{"formula": "γ-yttrium disilicate", "xc": "DFT-HSE06", "calculated VBM–CBM gap [eV]": 6.73}
{"formula": "rock salt barium selenide", "sg": "#225", "experiment": "band gap = 3.42 eV (NaCl type, single crystal, 2 K, indirect, X conduction band to Gamma valence band)", "xc": "GLLB-SC", "calculated VBM–CBM gap [eV]": 4.08}
{"formula": "TaO₂ (tantalum dioxide)", "sg": "#14", "experiment": "TaO2 (P42/mnm): band gap = 0.3 eV (film, spectroscopic ellipsometry)", "xc": "DFT-HSE06", "calculated VBM–CBM gap [eV]": 0.94}
{"formula": "(100) ordered Al₀.₅Ga₀.₅N surface", "sg": "#115", "case": "7.9 Å thick film", "xc": "DFT-PBE", "calculated VBM–CBM gap [eV]": 1.81}
{"formula": "Cs₂HgSe₂", "sg": "#55", "experiment": "optical gap = 2.9 eV (powder, diffuse reflectance onset)", "xc": "DFT-HSE06", "calculated VBM–CBM gap [eV]": 2.85}
{"formula": "NaLiV2O6", "sg": "C2/c", "xc": "DFT-r2SCAN", "calculated VBM–CBM gap [eV]": 3.45}
{"formula": "CdIn₂Se₄ (cadmium indium selenide)", "sg": "#156", "experiment": "CdIn2Se4 (α): band gap = 1.51 eV (300 K, indirect, unpolarized, absorption)", "xc": "HSE06+D3", "calculated VBM–CBM gap [eV]": 0.00}
{"formula": "ZnBe(SeCN)4", "sg": "I-4", "xc": "DFT-r2SCAN", "calculated VBM–CBM gap [eV]": 3.79}
{"formula": "wurtzite boron phosphide", "case": "+2% (0001) biaxial strain", "experiment": "unstrained BP (F-43m): band gap = 2.0 eV (298 K)", "xc": "DFT-HSE06", "calculated VBM–CBM gap [eV]": 1.96}
{"formula": "Hf(SeO₃)₂ (hafnium selenite)", "sg": "#12", "xc": "DFT-HSE06", "calculated VBM–CBM gap [eV]": 5.31}
{"formula": "α-cobalt metavanadate", "xc": "r²SCAN+U", "calculated VBM–CBM gap [eV]": 2.38}
{"formula": "Cs₂NiH₆", "sg": "#164", "xc": "DFT-HSE06", "calculated VBM–CBM gap [eV]": 3.99}
{"formula": "ZnI₂ (zinc iodide)", "sg": "#115", "experiment": "ZnI2 (I41/acd): band gap = 4.75 eV", "xc": "DFT-HSE06", "calculated VBM–CBM gap [eV]": 3.46}
{"formula": "BeTe", "sg": "F-43m", "case": "+2% uniaxial strain along [111], other dimensions held", "experiment": "unstrained BeTe (F-43m): band gap = 2.8 eV (indirect)", "xc": "PW91", "calculated VBM–CBM gap [eV]": 2.02}
{"formula": "CuGa2Si2As5", "sg": "C2", "xc": "DFT-HSE06", "calculated VBM–CBM gap [eV]": 1.16}
{"formula": "K₂AgBi", "sg": "#63", "xc": "DFT-PBEsol", "calculated VBM–CBM gap [eV]": 0.84}
{"formula": "Sb₂SeSTe", "sg": "#10", "case": "two-dimensional (2D) nanosheet, 3-layer", "xc": "DFT-r2SCAN", "calculated VBM–CBM gap [eV]": 0.68}
{"formula": "cubic antiperovskite Sr₃PN", "xc": "r²SCAN+rVV10", "calculated VBM–CBM gap [eV]": 0.76}
{"formula": "SrRh4SbAs2", "sg": "P4/mmm", "case": "no spin", "xc": "DFT-r2SCAN", "calculated VBM–CBM gap [eV]": 0.00}
{"formula": "NaAuTe", "sg": "#63", "xc": "DFT-HSE06", "calculated VBM–CBM gap [eV]": 2.40}
{"formula": "MnWO₄ (manganese tungstate)", "sg": "#13", "xc": "DFT-HSE06", "calculated VBM–CBM gap [eV]": 3.53}
{"formula": "SmRh₃B₂", "sg": "#191", "xc": "DFT-r2SCAN", "remark": "4f levels left out", "calculated VBM–CBM gap [eV]": 0.00}
{"formula": "MgAgAs-type hafnium nickel tin", "experiment": "band gap = 0.22 eV (half-Heusler, approximate, undoped)", "xc": "GW (G0W0@PBE)", "calculated VBM–CBM gap [eV]": 0.94}
{"formula": "half-Heusler TiNiSi", "case": "under 5 GPa", "xc": "DFT-r2SCAN", "calculated VBM–CBM gap [eV]": 0.89}